r2SCAN+U run on NiCoIr2O6 [Pmmm, orthorhombic] (remark: the magnetic order is undecided) finished: highest magnetic moment on any atom = 2.60 μB, magnetization = 0.15 T, Fermi-level spin polarization magnitude = 6 %, energy advantage of parallel spin alignment over the best alternative arrangement = -46.5 meV per magnetic atom
DFT (r2SCAN) run on CsErFeSe3 [Cmcm, orthorhombic] (remark: 4f moments left out) finished: highest magnetic moment on any atom = 3.28 μB, magnetization = 0.00 T, energy advantage of parallel spin alignment over the best alternative arrangement = -34 meV per magnetic atom
r2SCAN+rVV10 run on Rb7Li5Cd3Mn2Fe2Se14 [Cm, monoclinic] finished: highest magnetic moment on any atom = 4.12 μB, magnetization = 0.00 T, energy advantage of parallel spin alignment over the best alternative arrangement = -229 meV per magnetic atom
DFT (r2SCAN) run on Fe5Pd7 [P4/mmm, tetragonal] finished: highest magnetic moment on any atom = 3.53 μB, magnetization = 1.28 T, Fermi-level spin polarization magnitude = 56 %, energy advantage of parallel spin alignment over the best alternative arrangement = 34 meV per magnetic atom
r2SCAN+U run on SrMnO2I [Cmcm] finished: highest magnetic moment on any atom = 3.24 μB, magnetization = 0.00 T, energy advantage of parallel spin alignment over the best alternative arrangement = -41 meV per magnetic atom
DFT (r2SCAN) run on Co4Pt5 [I4/mmm, tetragonal] finished: highest magnetic moment on any atom = 2.19 μB, magnetization = 0.96 T, Fermi-level spin polarization magnitude = 42 %, energy advantage of parallel spin alignment over the best alternative arrangement = 94 meV per magnetic atom
r2SCAN+U run on Mo2ReO8 [C2/m, monoclinic] finished: highest magnetic moment on any atom = 0.92 μB, magnetization = 0.00 T
r2SCAN+U run on Ni3ZrO5 [Pca2_1, orthorhombic] finished: highest magnetic moment on any atom = 1.66 μB, magnetization = 0.00 T, energy advantage of parallel spin alignment over the best alternative arrangement = -87 meV per magnetic atom
DFT (r2SCAN) run on Mn2FeCo3AlSi [Pmm2] finished: highest magnetic moment on any atom = 3.19 μB, magnetization = 1.03 T, Fermi-level spin polarization magnitude = 100 %
DFT (r2SCAN) run on LiAg6F12 [R-3, rhombohedral] (remark: the magnetic order is undecided) finished: highest magnetic moment on any atom = 0.49 μB, magnetization = 0.22 T, Fermi-level spin polarization magnitude = 100 %, energy advantage of parallel spin alignment over the best alternative arrangement = 4 meV per magnetic atom
r2SCAN+rVV10 run on CuMnO2 [C2/m] finished: highest magnetic moment on any atom = 3.25 μB, magnetization = 0.00 T, energy advantage of parallel spin alignment over the best alternative arrangement = -52 meV per magnetic atom [expt.: ordered moment = 3.03 μB (for Mn, roughly, at 4 K, by neutron diffraction, on a powder)]
DFT (r2SCAN) run on Gd3Lu5O12 [R-3] (remark: the magnetic order is undecided) finished: highest magnetic moment on any atom = 6.84 μB, magnetization = 0.00 T, energy advantage of parallel spin alignment over the best alternative arrangement = -2.4 meV per magnetic atom
DFT (r2SCAN) run on Mg3IrO6 [R-3, rhombohedral] finished: highest magnetic moment on any atom = 1.18 μB, magnetization = 0.00 T, energy advantage of parallel spin alignment over the best alternative arrangement = -60 meV per magnetic atom
r2SCAN+U run on Fe2GaVO6 [Pna2_1, orthorhombic] finished: highest magnetic moment on any atom = 3.90 μB, magnetization = 0.00 T, energy advantage of parallel spin alignment over the best alternative arrangement = -145 meV per magnetic atom
r2SCAN+U run on LiCuO2 [Fd-3m] finished: highest magnetic moment on any atom = 0.99 μB, magnetization = 0.68 T, energy advantage of parallel spin alignment over the best alternative arrangement = 23 meV per magnetic atom
r2SCAN+U run on NiV2O5 [P-1, triclinic] (remark: the magnetic order is undecided) finished: highest magnetic moment on any atom = 1.69 μB, magnetization = 0.00 T, energy advantage of parallel spin alignment over the best alternative arrangement = -7 meV per magnetic atom
r2SCAN+U run on Ba2CuUO6 [I4/m, tetragonal] finished: highest magnetic moment on any atom = 0.69 μB, magnetization = 0.00 T, energy advantage of parallel spin alignment over the best alternative arrangement = -1 meV per magnetic atom
r2SCAN+U run on Ni4(PO4)3 [I-42d, tetragonal] (remark: the magnetic order is undecided) finished: highest magnetic moment on any atom = 1.70 μB, magnetization = 0.42 T, Fermi-level spin polarization magnitude = 100 %, energy advantage of parallel spin alignment over the best alternative arrangement = 2 meV per magnetic atom
DFT (r2SCAN) run on CsMgMnBi2 [I-4m2, tetragonal] finished: highest magnetic moment on any atom = 4.32 μB, magnetization = 0.27 T, Fermi-level spin polarization magnitude = 100 %, energy advantage of parallel spin alignment over the best alternative arrangement = 36 meV per magnetic atom
DFT (r2SCAN) run on Fe3Rh2 [R-3m, rhombohedral] finished: highest magnetic moment on any atom = 3.25 μB, magnetization = 2.01 T, Fermi-level spin polarization magnitude = 50 %, energy advantage of parallel spin alignment over the best alternative arrangement = 216 meV per magnetic atom [expt.: Fe0.6Rh0.4 (alloy): saturation moment per atom = 2.26 μB (0 K)]
DFT (r2SCAN) run on FePd6Bi [Fm-3m] finished: highest magnetic moment on any atom = 3.61 μB, magnetization = 0.00 T, Fermi-level spin polarization magnitude = 0.00 %, energy advantage of parallel spin alignment over the best alternative arrangement = -71.5 meV per magnetic atom
DFT (r2SCAN) run on Ba3MnN3 [P63/m] finished: highest magnetic moment on any atom = 0.96 μB, magnetization = 0.00 T, Fermi-level spin polarization magnitude = 0.00 %, energy advantage of parallel spin alignment over the best alternative arrangement = -9 meV per magnetic atom
HSE06+D3 run on Cu2VTe2 [P-3m1] finished: highest magnetic moment on any atom = 2.67 μB, magnetization = 0.00 T, energy advantage of parallel spin alignment over the best alternative arrangement = -9 meV per magnetic atom
DFT (r2SCAN) run on CsNi2Te2 [I4/mmm, tetragonal] finished: highest magnetic moment on any atom = 0.54 μB, magnetization = 0.00 T, Fermi-level spin polarization magnitude = 0.00 %, energy advantage of parallel spin alignment over the best alternative arrangement = -9 meV per magnetic atom
r2SCAN+rVV10 run on EuAg7ZnIn7Te12Se4 [P1] (remark: the magnetic order is undecided) finished: highest magnetic moment on any atom = 6.83 μB, magnetization = 0.08 T, energy advantage of parallel spin alignment over the best alternative arrangement = 0.0 meV per magnetic atom
DFT (r2SCAN) run on Ag(BF4)F [P4/n] finished: highest magnetic moment on any atom = 0.40 μB, magnetization = 0.00 T, energy advantage of parallel spin alignment over the best alternative arrangement = -36 meV per magnetic atom
r2SCAN+U run on Ba2Sr6Ti5Re3O24 [R-3, rhombohedral] (remark: the magnetic order is undecided) finished: highest magnetic moment on any atom = 1.20 μB, magnetization = 0.07 T, Fermi-level spin polarization magnitude = 23 %, energy advantage of parallel spin alignment over the best alternative arrangement = -123 meV per magnetic atom
DFT (r2SCAN) run on Mn3Pd4In [Pmma, orthorhombic] finished: highest magnetic moment on any atom = 4.13 μB, magnetization = 0.00 T, Fermi-level spin polarization magnitude = 0.00 %, energy advantage of parallel spin alignment over the best alternative arrangement = -91 meV per magnetic atom
DFT (r2SCAN) run on LaTi4Se8 [R-3m, rhombohedral] (remark: the magnetic order is undecided) finished: highest magnetic moment on any atom = 0.70 μB, magnetization = 0.10 T, Fermi-level spin polarization magnitude = 80 %
DFT (r2SCAN) run on BaScO3 [Pm-3m, cubic] finished: highest magnetic moment on any atom = 0.34 μB, magnetization = 0.16 T, energy advantage of parallel spin alignment over the best alternative arrangement = 22 meV per magnetic atom
DFT (r2SCAN) run on Sc16Co24Ir7Pd [C2/m, monoclinic] finished: highest magnetic moment on any atom = 1.66 μB, magnetization = 0.00 T, Fermi-level spin polarization magnitude = 0.00 %, energy advantage of parallel spin alignment over the best alternative arrangement = -12 meV per magnetic atom
r2SCAN+U+rVV10 run on CrSnSeO4 [R-3m, rhombohedral] (remark: the magnetic order is undecided) finished: highest magnetic moment on any atom = 2.45 μB, magnetization = 0.39 T, Fermi-level spin polarization magnitude = 1 %, energy advantage of parallel spin alignment over the best alternative arrangement = 0.0 meV per magnetic atom